Calculated properties

Cs2Te (space group Fm-3m) was studied in r²SCAN+rVV10, quasi-harmonic to first order, at constant pressure, with the electrons' part, if any, where its heat capacity at constant pressure at 300 K by r2SCAN equals 76.2 J/(mol K).

Within r²SCAN, Sc2O3 (space group #148) is found to have a lowest optical phonon at the zone centre (negative if imaginary) of 195.0 cm⁻¹, a mean linear thermal expansion coefficient at 300 K of 5.630 10⁻⁶/K, a mean Grüneisen parameter at 300 K of 0.971, a heat capacity at constant pressure at 300 K of 95.35 J/(mol K) and an entropy at 298.15 K of 80.40 J/(mol K). Experiment gives Sc2O3 (Ia-3) a linear thermal expansion coefficient of 6.7 10⁻⁶/K (295 K), a heat capacity of 94.2 J/(mol K) (298.15 K, evaluated compilation) and a standard entropy of 77 J/(mol K) (298.15 K, evaluated compilation).

Within PBEsol+DMFT, orthorhombic BaVS3(010) (22.8 Å film) is found to have an electronic heat capacity coefficient γ of 25.150 mJ/(mol K²).

Within PBEsol+DMFT, L12 TiPt3 (at 4 GPa) is found to have an electronic heat capacity coefficient γ of 2.984 mJ/(mol K²).

CaScIn4O8 (space group R3m) was studied in r²SCAN, where its energy above hull equals 91 meV/atom, its cohesive energy equals 5.03 eV/atom, its states at Fermi level equals 0.13 per eV per atom, its unenhanced Sommerfeld coefficient equals 4.2 mJ/(mol K²) and its density equals 5.67 g/cm³.

Mg3Pd2In9 (space group Immm) was studied in r²SCAN, where its energy above hull equals 101 meV/atom, its cohesive energy equals 2.68 eV/atom, its states at Fermi level equals 0.32 per eV per atom, its unenhanced Sommerfeld coefficient equals 10.4 mJ/(mol K²) and its density equals 6.87 g/cm³.

YB (space group #63) was studied in r²SCAN+rVV10, where its energy above hull equals 28 meV/atom, its cohesive energy equals 5.78 eV/atom, its states at Fermi level equals 0.61 per eV per atom, its unenhanced Sommerfeld coefficient equals 2.88 mJ/(mol K²) and its density equals 4.53 g/cm³.

La4ScMg (space group #123) was studied in r²SCAN, where its energy above hull equals 52 meV/atom, its cohesive energy equals 3.58 eV/atom, its states at Fermi level equals 0.92 per eV per atom, its unenhanced Sommerfeld coefficient equals 13.02 mJ/(mol K²) and its density equals 5.16 g/cm³.

LiCdZnF6 (space group #102) was studied in r²SCAN, where its energy above hull equals 46 meV/atom, its cohesive energy equals 3.40 eV/atom, its states at Fermi level equals 0.26 per eV per atom, its unenhanced Sommerfeld coefficient equals 5.49 mJ/(mol K²) and its density equals 4.59 g/cm³.

Within r²SCAN, ScMn6Sn2Ge4 (space group #191) is found to have an energy above hull of 63 meV/atom, a cohesive energy of 3.71 eV/atom, a states at Fermi level of 0.33 per eV per atom, an unenhanced Sommerfeld coefficient of 10.0 mJ/(mol K²), a density of 7.58 g/cm³ and a formation energy with spin-orbit coupling of -0.215 eV/atom.

MnPd5Sn (space group #123) was studied in r²SCAN, where its energy above hull equals 78 meV/atom, its cohesive energy equals 4.26 eV/atom, its states at Fermi level equals 0.41 per eV per atom, its unenhanced Sommerfeld coefficient equals 6.79 mJ/(mol K²), its density equals 10.06 g/cm³ and its formation energy with spin-orbit coupling equals -0.398 eV/atom.

CrMoSe4 (space group #187) was studied in r²SCAN+rVV10, where its energy above hull equals 79 meV/atom, its cohesive energy equals 4.07 eV/atom, its states at Fermi level equals 0.11 per eV per atom, its unenhanced Sommerfeld coefficient equals 1.50 mJ/(mol K²) and its density equals 6.23 g/cm³.

TbRh3C (space group Pm-3m) was studied in r²SCAN, where its energy above hull equals 12 meV/atom, its states at Fermi level equals 0.10 per eV per atom, its unenhanced Sommerfeld coefficient equals 1.20 mJ/(mol K²) and its density equals 11.13 g/cm³.

BaAs (space group #187) was studied in PBEsol, where its entropy at 298.15 K equals 90.88 J/(mol K).

Within r²SCAN, MnCu6Zn2 (space group #12) is found to have an energy above hull of 24 meV/atom, a cohesive energy of 3.34 eV/atom, a states at Fermi level of 0.29 per eV per atom, an unenhanced Sommerfeld coefficient of 6.03 mJ/(mol K²) and a density of 8.55 g/cm³.

RhPt7 (space group #225) was studied in PBEsol+DMFT, where its electronic heat capacity coefficient γ equals 40.472 mJ/(mol K²).

BaSb (space group P-6m2) was studied in PET-OMAD-S (machine-learned potential), where its lowest optical phonon at the zone centre (negative if imaginary) equals 76.75 cm⁻¹, its mean linear thermal expansion coefficient at 300 K equals 14.25 10⁻⁶/K, its thermal expansion coefficient across the c axis at 300 K equals 19.49 10⁻⁶/K, its thermal expansion coefficient along the c axis at 300 K equals 3.759 10⁻⁶/K, its mean Grüneisen parameter at 300 K equals 1.229 and its heat capacity at constant pressure at 300 K equals 49.94 J/(mol K).

CuZn3Ni36O40 (space group #2) was studied in harmonic phonons (r²SCAN, with PBEsol+U's Born charges), where its ratio of the lowest phonon gap's upper edge to its lower (1 if there is no gap) by r2SCAN equals 1, its zero-point energy by r2SCAN equals 57.8 meV per atom, its vibrational entropy at 298 K by r2SCAN equals 1560 J/(mol K) and its harmonic heat capacity at 298 K by r2SCAN equals 1632 J/(mol K).

Pd13Pb9 was studied in r²SCAN, where its volume change on forming from the elements equals -10.9 %, its heat of formation equals -598 kJ/mol, its energy above competing phases equals 20.9 kJ/mol, its Young's modulus equals 61.1 GPa, its bulk modulus equals 105 GPa and its shear modulus equals 22 GPa.

Within PBEsol+DMFT, TiCo2Ge (space group #123) is found to have an electronic heat capacity coefficient γ of 14.096 mJ/(mol K²).

Y2Au3Zn6 (space group #189) was studied in r²SCAN, where its energy above hull equals 61 meV/atom, its cohesive energy equals 2.95 eV/atom, its states at Fermi level equals 0.50 per eV per atom, its unenhanced Sommerfeld coefficient equals 13.1 mJ/(mol K²), its density equals 9.36 g/cm³ and its formation energy with spin-orbit coupling equals -0.486 eV/atom.

Within r²SCAN, SrPd4CuSb2 (space group R-3m) is found to have an energy above hull of 98 meV/atom, a cohesive energy of 3.92 eV/atom, a states at Fermi level of 0.54 per eV per atom, an unenhanced Sommerfeld coefficient of 10.16 mJ/(mol K²), a density of 8.62 g/cm³ and a formation energy with spin-orbit coupling of -0.513 eV/atom.

HfSe5 (space group #63) was studied in r²SCAN+rVV10, where its energy above hull equals 29 meV/atom, its cohesive energy equals 4.12 eV/atom, its states at Fermi level equals 0.004 per eV per atom, its unenhanced Sommerfeld coefficient equals 0.054 mJ/(mol K²), its density equals 6.10 g/cm³ and its formation energy with spin-orbit coupling equals -0.751 eV/atom.

Co2Pt (space group Cm) was studied in r²SCAN, where its energy above hull equals 74 meV/atom, its cohesive energy equals 5.09 eV/atom, its states at Fermi level equals 0.79 per eV per atom, its unenhanced Sommerfeld coefficient equals 5.55 mJ/(mol K²), its density equals 13.83 g/cm³ and its formation energy with spin-orbit coupling equals -0.046 eV/atom.

Ti3VRu2 (space group #123) was studied in r²SCAN, where its energy above hull equals 0.0 meV/atom, its cohesive energy equals 5.81 eV/atom, its states at Fermi level equals 0.57 per eV per atom, its unenhanced Sommerfeld coefficient equals 8.10 mJ/(mol K²) and its density equals 7.38 g/cm³.

Within r²SCAN+rVV10, La4GaSbO (space group #63) is found to have an energy above hull of 65 meV/atom, a cohesive energy of 5.16 eV/atom, a states at Fermi level of 0.66 per eV per atom, an unenhanced Sommerfeld coefficient of 10.99 mJ/(mol K²), a density of 6.40 g/cm³ and a formation energy with spin-orbit coupling of -1.506 eV/atom.

Within r²SCAN, Sc8RuGa2 (space group #12) is found to have an energy above hull of 36 meV/atom, a cohesive energy of 4.42 eV/atom, a states at Fermi level of 0.70 per eV per atom, an unenhanced Sommerfeld coefficient of 18.3 mJ/(mol K²) and a density of 4.30 g/cm³.

HgS (space group #136) was studied in r²SCAN+rVV10, where its energy above hull equals 83 meV/atom, its cohesive energy equals 2.07 eV/atom, its states at Fermi level equals 0.002 per eV per atom, its unenhanced Sommerfeld coefficient equals 0.010 mJ/(mol K²), its density equals 7.20 g/cm³ and its formation energy with spin-orbit coupling equals -0.170 eV/atom. In experiments on HgS (P3121), the formation enthalpy is -58.2 kJ/mol, or -0.302 eV/atom (298 K, red form). In experiments on HgS (phase not stated), the cohesive energy is 2.04 eV per atom (298 K) and the density is 8.1 g/cm³.

Within r²SCAN+rVV10, 1T-MoS2 (space group #164) is found to have an energy above hull of 293 meV/atom, a cohesive energy of 4.75 eV/atom, a states at Fermi level of 0.36 per eV per atom, an unenhanced Sommerfeld coefficient of 2.58 mJ/(mol K²) and a density of 4.96 g/cm³. As measured, MoS2 (P63/mmc) has a cohesive energy of 5.13 eV per atom (heats of formation). As measured, MoS2 (hexagonal, molybdenite, P63/mmc) has a density of 5.06 g/cm³ (288 K).

Within r²SCAN, Rb3BiO3 (space group #198) is found to have a vibrational entropy (50 K) of 49.0 J/(mol K), a vibrational entropy (100 K) of 114.8 J/(mol K), a vibrational entropy (200 K) of 205.8 J/(mol K), a vibrational entropy (298 K) of 266.0 J/(mol K), a vibrational entropy (600 K) of 381.5 J/(mol K) and a vibrational entropy (1000 K) of 469.0 J/(mol K).

CaTiO3 (space group #148) was studied in PBEsol, where its mean linear thermal expansion coefficient at 300 K equals 7.161 10⁻⁶/K, its mean Grüneisen parameter at 300 K equals 1.161, its heat capacity at constant pressure at 300 K equals 96.75 J/(mol K) and its entropy at 298.15 K equals 89.55 J/(mol K). In experiments on CaTiO3 (Pnma), the linear thermal expansion coefficient is 13.04 10⁻⁶/K (298 to 773 K). In experiments on CaTiO3 (orthorhombic perovskite, Pnma), the Grüneisen parameter is 1.7 (293 K). In experiments on CaTiO3 (perovskite, Pnma), the heat capacity is 97.709 J/(mol K) (298 K). In experiments on CaTiO3 (α), the standard entropy is 22.41 cal/(mol K) (298 K).

Within r²SCAN, Ta6NbRh (space group #38) is found to have an energy above hull of 1 meV/atom, a cohesive energy of 7.64 eV/atom, a states at Fermi level of 0.70 per eV per atom, an unenhanced Sommerfeld coefficient of 13.28 mJ/(mol K²), a density of 15.3 g/cm³ and a formation energy with spin-orbit coupling of -0.194 eV/atom.